Simulation summary

GeVI4 (C2/m) was studied in r2SCAN+U+rVV10, where its m_h at 19° to [001] equals 1.6 mₑ, its hole effective mass along the b axis equals 1.8 mₑ and its effective hole mass along a direction tilted 19° from the normal to the b–c plane equals 1.9 mₑ.
Experiment gives In6S7 (P21/m) a band gap of 0.64 eV (single crystal, electrical conductivity and Hall coefficient against temperature). Within PBE0, In6S7 (P21/m) (using the r²SCAN-relaxed structure) is found to have a calculated energy band gap of 1.43 eV.
Within r2SCAN, Cs4Hg3Cd3Te6S2 (C2) is found to have a volume per atom of 37.7 Å^3/atom.
Within r2SCAN, BaLaZn2Ge2 (P-3m1) is found to have a Drude plasma frequency of 2.28 eV, a Fermi-surface rms average of v_F of 2.99 ×10⁵ m/s, a ρ_0 × λ of 31.0 ×10⁻¹⁶ Ω m², a smallest principal plasma frequency of 0.92 eV, an ω_p,max of 2.72 eV and a ρλ product along the best axis of 22.6 ×10⁻¹⁶ Ω m².
Within PBEsol, CsLaS2 (R-3m) (under biaxial strain of +0.8% in the (11-20) plane) (remark: doubtful) is found to have an effective mass of electrons of 0.56 mₑ.
Within HSE06, TiTaW2 (Pmmm) is found to have a compression modulus of 236 GPa.
Within r2SCAN, Ta3VRu (C2/m) is found to have a stiffness coefficient c44 of 73.8 GPa, a stiffness coefficient c55 of 80.6 GPa, a stiffness coefficient c66 of 87.3 GPa, a stiffness coefficient c15 of -0.1 GPa, a stiffness coefficient c25 of 4.9 GPa and a stiffness coefficient c35 of 5.9 GPa.
Within r2SCAN's bands fitted to HSE06's (with spin-orbit coupling), Mg2CdO3 (P-3m1) is found to have a HSE06 band gap of the underlying bands, including spin–orbit coupling of 3.64 eV.
Fr2LiMoBr6 (Fm-3m) was studied in r2SCAN+U+rVV10, where its formation energy equals -1.55 eV/atom.
NbIrSe4 (Cm) was studied in r2SCAN+rVV10, where its overall nucleus-to-nucleus thickness of the 2D sheet equals 3.51 Å, its lattice strain on going from bulk to free-standing monolayer equals -0.2 %, its interlayer distance in the bulk crystal equals 6.22 Å and its closest atomic contact between neighboring layers equals 3.59 Å.
Within r2SCAN, ScRh6GeP3 (P-6) is found to have an electron occupation of the 4p subshell per germanium atom of 2.8, a mean energy of the filled germanium 4p states measured from the Fermi level of -4.66 eV, an electron occupation of the 3p subshell per phosphorus atom of 3.4 and a mean energy of the filled phosphorus 3p states measured from the Fermi level of -5.12 eV.
Within r2SCAN, Sn2P2S6 (Pc) is found to have a (∂E_g/∂T)_V at 300 K of -0.88 meV/K, an electron-phonon zero-point renormalization of the band gap (fixed lattice) of -165 meV and an electron-phonon renormalization of the band gap at 300 K (fixed lattice) of -363 meV.
CsKCa2Sb2 (P4mm) (at a temperature of 300 K) was studied in r2SCAN+rVV10, where its upper cut-off frequency enclosing 50% of the integrated spectral thermal conductivity κ(ω) for 100 nm grains equals 52 cm⁻¹ and its upper cut-off frequency enclosing 90% of the integrated spectral thermal conductivity κ(ω) for 100 nm grains equals 196 cm⁻¹.
Within r2SCAN, YCrIn5 (P4/mmm) is found to have a 450 nm reflectance of 63 %, a 550 nm reflectance of 62 %, a 633 nm reflectance of 63 % and a 650 nm reflectance of 63 %.
Within r2SCAN+U, Rb2Co(H2P2O7)2·2H2O (P-1) is found to have a site-resolved magnetic moment (Co) of 2.65 μB.
Ti3IrCo2 (P-3m1) was studied in vdW-DF-cx, where its DOS within ~0.4 eV of E_F equals 1.076 states/eV per atom, its spin polarization around the Fermi energy equals 4.83 % and its largest single-site spin moment (m_max) equals 1.010 μB.
The (100) surface of NiV2O6 (C2/c) was studied in HSE06, as a correction to r2SCAN+U+rVV10, where its surface IP (HSE06) equals 9.85 eV and its HSE06 electron affinity of the most stable surface equals 5.92 eV.
LaNiSn (Pnma) was studied in r2SCAN, where its stiffness coefficient c44 equals 37.6 GPa, its stiffness coefficient c55 equals 29.1 GPa and its stiffness coefficient c66 equals 48.4 GPa.
Ti6ZnGa (Pm-3) was studied in r2SCAN, where its formation energy equals -0.23 eV/atom.
Within r2SCAN+rVV10, amorphous As50Ge20Se30 (remark: a learned potential made the glass; its conductivities tend to be high) is found to have a Cahill–Pohl κ_min at 300 K of 0.35 W m⁻¹ K⁻¹, a κ_min (Cahill-Pohl, high-T limit) of 0.36 W m⁻¹ K⁻¹, a longitudinal sound velocity of 2.72 km s⁻¹ and a v_T of 1.53 km s⁻¹.
V2RhIr3 (Cmmm) was studied in r2SCAN, where its density of electronic states at ε_F equals 0.63 per eV per atom.
YFe4Sb12 (Im-3) was studied in r2SCAN, where its electron occupation of the 4d subshell per yttrium atom equals 2.1, its mean energy of the filled yttrium 4d states measured from the Fermi level equals -3.12 eV, its electron occupation of the 3d subshell per iron atom equals 7.1, its mean energy of the filled iron 3d states measured from the Fermi level equals -1.84 eV, its electron occupation of the 5s subshell per antimony atom equals 1.7 and its mean energy of the filled antimony 5s states measured from the Fermi level equals -9.46 eV.
LiLaGaNbN4 (P31) was studied in r2SCAN, where its crystallographic density D_x equals 5.48 g/cm3, its energy relative to the most stable decomposition products equals 41 meV/atom and its E_coh equals 5.36 eV/atom.
Within HSE06, iron interstitial migration in SiGe (F-43m) (ordered zinc-blende, q = +1, unpaired electrons: 3) (remark: The search reached its limit of time before it had tried every likely hop, so a lower path is likelier than usual) is found to have a three-dimensional migration energy of 0.65 eV.
Within r2SCAN, CaAuSb (P63mc) is found to have a Ca 3d projected DOS at the Fermi level (states/eV per Ca atom) of 0.009, an Au 5d projected DOS at the Fermi level (states/eV per Au atom) of 0.006, a Sb 5s projected DOS at the Fermi level (states/eV per Sb atom) of 0.008 and a Sb 5p projected DOS at the Fermi level (states/eV per Sb atom) of 0.027.
Within HSE06, SnSi3Ge2N8 (Pm) is found to have a volume per atom of 11.9 Å^3/atom.
Cs2Ca3Cl8 (C2/m) was studied in r2SCAN+rVV10, where its formation energy equals -2.66 eV/atom.
Within r2SCAN, YNiC2 (Amm2) is found to have an electron occupation of the 4d subshell per yttrium atom of 2.0, a mean energy of the filled yttrium 4d states measured from the Fermi level of -4.05 eV, an electron occupation of the 3d subshell per nickel atom of 8.7, a mean energy of the filled nickel 3d states measured from the Fermi level of -2.90 eV, an electron occupation of the 2p subshell per carbon atom of 3.3 and a mean energy of the filled carbon 2p states measured from the Fermi level of -5.67 eV.
orthorhombic Y2Mo3O12 (Pbcn) was studied in the study of doping limits (r2SCAN, against HSE06's band edges), where its E_F − E_V at the p-type doping limit equals 1.75 eV.
YBCO-247 (Ba4Y2Cu7O15) was studied in r2SCAN, where its Ba 5d projected DOS at the Fermi level (states/eV per Ba atom) equals 0.013, its Y 4d projected DOS at the Fermi level (states/eV per Y atom) equals 0.008, its Cu 3d projected DOS at the Fermi level (states/eV per Cu atom) equals 0.29 and its O 2p projected DOS at the Fermi level (states/eV per O atom) equals 0.16.
lithium niobate-type ZnGeO3 (+1% [11-20] uniaxial strain) was studied in rigid-ion Morse (force field), where its volume per atom equals 9.5 Å^3/atom.
LaCdIn5 (P4/mmm) was studied in SevenNet-0 (machine-learned potential), where its formation energy equals -0.28 eV/atom.